Task: estimate the r2SCAN result for NiCu2Sn4 [R-3m] (-4.5% biaxial strain in the (0001) plane).
Answer: lattice constant a 4.018 Å, lattice constant c 27.99 Å, density 8.408 g/cm³, mean distance to the nearest neighbour 2.574 Å, shortest distance from Ni to its first shell of neighbours 2.540 Å and longest distance from Ni to its first shell of neighbours 2.591 Å

As measured, Ba2O4Zr (I4/mmm) at ambient pressure has a = 4.205, c = 13.587 Å (diffraction).
Q: What does r2SCAN give for Ruddlesden-Popper Ba$_2$O$_4$Zr [I4/mmm] (at 9 GPa)?
A: The lattice constant a is 4.108 Å, the lattice constant c is 13.17 Å, the density is 6.427 g/cm³, the mean distance to the nearest neighbour is 2.204 Å, the shortest distance from Zr to its first shell of neighbours is 2.054 Å and the longest distance from Zr to its first shell of neighbours is 2.099 Å.